DFT results

CdI2-type CoBr$_{2}$ by revPBE (remark: it relaxed far from the starting structure; from a calculation that gave no moduli) -> elastic constant C11 40.4 GPa, elastic constant C12 14.0 GPa, elastic constant C13 0.1 GPa, elastic constant C33 0.3 GPa, elastic constant C44 0.0 GPa, elastic constant C66 13.2 GPa
LiNd$_{5}$Se$_{8}$ (#82) by r2SCAN+rVV10 shifted to the HSE06 gap -> refractive index at long wavelengths 2.87, electronic permittivity 8.23, refractive index at 589 nm 3.19, birefringence at long wavelengths 0.032, birefringence at 589 nm 0.024, onset of direct absorption at 1 per μm 2.47 eV
Cu(IO$_{3}$)$_{2}$·2H$_{2}$O (#14) by r2SCAN+rVV10 -> sizes of spin moments (with spin-orbit coupling, Cu) 0.72 μB
Y$_{2}$Pt$_{4}$Ga$_{5}$ (#69) by r²SCAN -> states at Fermi level with spin-orbit coupling 0.26 per eV per atom
Ba$_{8}$Al$_{10}$O$_{5}$(BO$_{3}$)$_{12}$ (#2), O-site vacancy, Wyckoff site 2i, x = 0.32, y = 0.29, z = 0.09 by DD-RSH-CAM (remark: further charges may be stable) -> transition level above valence band (+2/0) 4.81 eV, transition level below conduction band (+2/0) 3.83 eV, transition level above valence band (0/-1) 7.81 eV, transition level below conduction band (0/-1) 0.83 eV
NbSiN$_{3}$ (#12) by r²SCAN -> volume 10.8 Å³ per atom
ZnInAlTe$_{3}$Se (#1), conduction-band electrons by r2SCAN + spin-orbit coupling -> highest power factor over relaxation time (with a coefficient of at least 100 microvolt per K, 300 K) 6.8 ×10¹⁰ W/(m K² s)
SrSn$_{4}$Se$_{5}$ (#71), -3% [010] uniaxial strain by rev-vdW-DF2 (remark: doubtful: the gap is so narrow that the bands may be crossed or inverted) -> calculated band gap 0.12 eV
LiZrPtIn (#216), temperature: 600, bands: hse06, carriers: holes, doping: 19 by strained cells' stresses (r2SCAN) -> longitudinal modulus, as AMSET was given it 224 GPa
Hf$_{2}$PdCu (#123) by r²SCAN -> states at Fermi level with spin-orbit coupling 0.89 per eV per atom
C4H6S4 (P21/c) by LDA (remark: doubtful: it includes the strain energy of another functional's geometry) -> formation energy -0.08 eV per atom
Ca$_{3}$CoIrO$_{6}$(10-11) (#167), outermost layer Ca, subsurface O, from the bulk band edges by HSE06 -> surface ionization energy 4.89 eV
Ba$_{3}$InRu$_{2}$O$_{9}$ (#194) by HSE06 -> calculated least direct gap 1.65 eV
AgCuAl$_{2}$O$_{4}$ (#187), antisite Cu on the Al sublattice by r2SCAN with HSE06 band edges (remark: further charges may be stable) -> relaxation energy (hole capture at charge -1) 0.33 eV
Mg8RuPt2 (Immm) by r²SCAN -> bulk modulus 80 GPa
Mn3(SeO3)4 (P21/c) by r2SCAN+U+rVV10 -> density 4.42 g/cm³, energy above competing phases 68 meV/atom
Ni$_{2}$VGa (#139) by r²SCAN -> permittivity at 633 nm (ε1) 11, permittivity at 633 nm (ε2) 20
ZnO (#186), O-site vacancy, 2b site (1/3, 2/3, 0.29), under the growth conditions most favorable for the defect by r2SCAN with HSE06 band edges (remark: further charges may be stable) -> formation energy with Fermi level in mid gap 0.27 eV
Hf2ZrC2 (R-3m) by PBEsol + spin-orbit coupling -> plasma energy (a) 3.6 eV, plasma energy (c) 2.7 eV
MgMnSb$_{2}$S$_{4}$Br$_{2}$ (#12) by r2SCAN+rVV10 -> Neel temperature 34 K, mean field temperature 63 K, Curie Weiss temperature -49 K, magnon bandwidth 9.6 meV, fastest magnon speed 5.5 km/s
C$_{3}$H$_{2}$F$_{3}$N (#19) by r2SCAN+rVV10 -> electron effective mass 3.10 electron masses
Cr2N (P-31m), (11-21) surface, ending in half a plane of N over 3 Cr by r²SCAN -> work function 4.53 eV; vs experimental value: Cr2N (P-31m): work function = 3.45 eV (film, ion-plasma coating, glow-discharge cleaned, contact potential difference)
Cs$_{2}$RbAsF$_{6}$(110) (#225), 13.3 Å thick film by r2SCAN+rVV10 -> surface ionization energy 5.19 eV
Cs$_{2}$AgBr$_{2}$F$_{2}$ (#64) by r2SCAN+rVV10 -> electron effective mass 7.00 electron masses
rhombohedral In$_{6}$WO$_{12}$(11-20)/trigonal Pr$_{2}$O$_{2}$S(01-11) by r2SCAN+rVV10 with HSE06 band edges (remark: 4f levels left out) -> valence offset (film less substrate) -1.54 eV, conduction offset (film less substrate) -1.70 eV
Cs2LiAsO4 (Cmc21) by r²SCAN -> bulk over shear modulus 2.54, longitudinal sound speed 3.36 km/s, transverse sound speed 1.71 km/s, mean sound speed 1.91 km/s, Debye temperature 214 K, minimum lattice thermal conductivity 0.53 W/(m K)
Li2USn3Se6 (C2/m) by HSE06 -> calculated band gap 1.29 eV
cubic GeTe(100)/tetragonal PbF$_{4}$(001) by r2SCAN+rVV10 with HSE06 band edges -> valence offset (film less substrate) 3.94 eV, conduction offset (film less substrate) 0.47 eV
LiAuF$_{4}$ (#15), conduction-band electrons by r2SCAN + spin-orbit coupling -> Seebeck coefficient at 900 K (doping 1e+18 per cm³) -859 μV/K, Seebeck coefficient at 900 K (doping 1e+19 per cm³) -661 μV/K, Seebeck coefficient at 900 K (doping 1e+20 per cm³) -462 μV/K, Seebeck coefficient at 900 K (doping 1e+21 per cm³) -262 μV/K
SrCrVO5 (C2/c) by r2SCAN+U -> electron mass (along b) 1.3 m_e, electron mass (at 10° from the normal to the ab plane) 2.4 m_e, electron mass (at 10° from a) 3.2 m_e
Ta2O5 (I-4) by HSE06 -> calculated least direct gap 4.51 eV, calculated band gap with spin-orbit coupling 4.41 eV, density 7.67 g/cm³, energy above competing phases -120 meV/atom; vs experimental value: Ta2O5 (Amm2): band gap = 4.0 eV (powder, diffuse reflectance); Ta2O5 (phase not stated): band gap = 4.0 eV (n-type); Ta2O5 (β, orthorhombic): density = 8.18 g/cm³
CaCm$_{2}$S$_{4}$ (#122) by r²SCAN -> energy above hull 18 meV/atom, cohesive energy 5.37 eV/atom, density 7.17 g/cm³, net moment 0.00 μB per formula unit, formation energy with spin-orbit coupling -2.285 eV/atom